Computed values

| compound | symmetry | system | theory | remark | E_form [eV atom⁻¹] | observed |
|---|---|---|---|---|---|---|
| rhombohedral Y3AgAl8 | #160 | - | DFT-r2SCAN | - | -0.38 | - |
| ZnGaAlGeN4 | I-4 | - | DFT-HSE06 | - | -0.63 | - |
| Tl6SeI4 | P4/mnc | - | AM05 | - | -0.53 | formation enthalpy -609.7 kJ/mol (298 K, EMF) |
| triclinic C26H32Cl2MnN4O2 | #2 | - | r²SCAN+rVV10 | - | -0.23 | - |
| Y5Ru4Ag | P4/mmm | - | DFT-r2SCAN | - | -0.34 | - |
| monoclinic OsGe2 | #12 | - | r²SCAN-L | - | -0.02 | - |
| monoclinic Ni2Pt2Zn3 | #12 | - | DFT-r2SCAN | - | -0.34 | - |
| tetragonal Li4Au2CdAl | #115 | - | DFT-r2SCAN | - | -0.48 | - |
| tetragonal SrHg2Si2 | #139 | - | DFT-r2SCAN | - | -0.05 | - |
| hexagonal Y3Rh9Sn3Ge2 | #189 | - | DFT-r2SCAN | - | -0.84 | - |
| CoTaWO6 | P42nm | - | r²SCAN+U | - | -2.38 | - |
| HgCd3Br8 | R-3m | - | r²SCAN+rVV10 | - | -0.92 | - |
| cubic Cd6TiO8 | #225 | - | DFT-r2SCAN | - | -1.64 | - |
| YVO4 | I41/amd | - | MS2 | doubtful: it includes the strain energy of another functional's geometry | -3.18 | - |
| YTi0.25Al0.75O3 | Pnma | random alloy | r²SCAN+U | - | -3.68 | - |
| LaNbS4 | P2/c | - | DFT-PBEsol | - | -1.45 | - |
| SrAl2O4 | P21 | - | revPBE+D3 | - | -3.00 | formation enthalpy -2325 kJ/mol (298 K, Barin's thermochemical tables) |
| orthorhombic HgGa2Te4 | #19 | - | r²SCAN+rVV10 | - | -0.33 | - |
| rhombohedral CuGaW2O6 | #146 | - | DFT-PBEsol | - | -1.52 | - |
| orthorhombic Ta3VCo2 | #42 | - | DFT-r2SCAN | - | -0.12 | - |
| orthorhombic Ru5Si | #65 | - | DFT-PBEsol | - | -0.03 | - |
| monoclinic C15H10CsNO5 | #4 | - | r²SCAN+rVV10 | - | -0.41 | - |
| monoclinic Zr2MoO7 | #14 | - | DFT-r2SCAN | - | -3.01 | - |
| LaB | R-3m | - | r²SCAN+rVV10 | - | -0.28 | - |
| La3YSi4O14 | P1 | - | DFT-r2SCAN | - | -3.47 | - |
| monoclinic V5W5Cr2 | #12 | - | DFT-r2SCAN | - | -0.01 | - |
| monoclinic Li4PdCrO6 | #5 | - | DFT-r2SCAN | - | -1.83 | - |
| triclinic Ag4Zn3Al2 | #2 | - | BEEF-vdW | - | -0.02 | - |
| trigonal KTlMoCl6 | #163 | - | r²SCAN+U+rVV10 | - | -1.35 | - |
| tetragonal Mg8Ag | #139 | - | DFT-r2SCAN | - | -0.02 | - |
| tetragonal MnFe2Cd | #123 | - | DFT-r2SCAN | - | 0.25 | - |
| MoNbV2C3 | R3m | - | r²SCAN+SOC | doubtful: it includes the strain energy of another functional's geometry | -0.45 | - |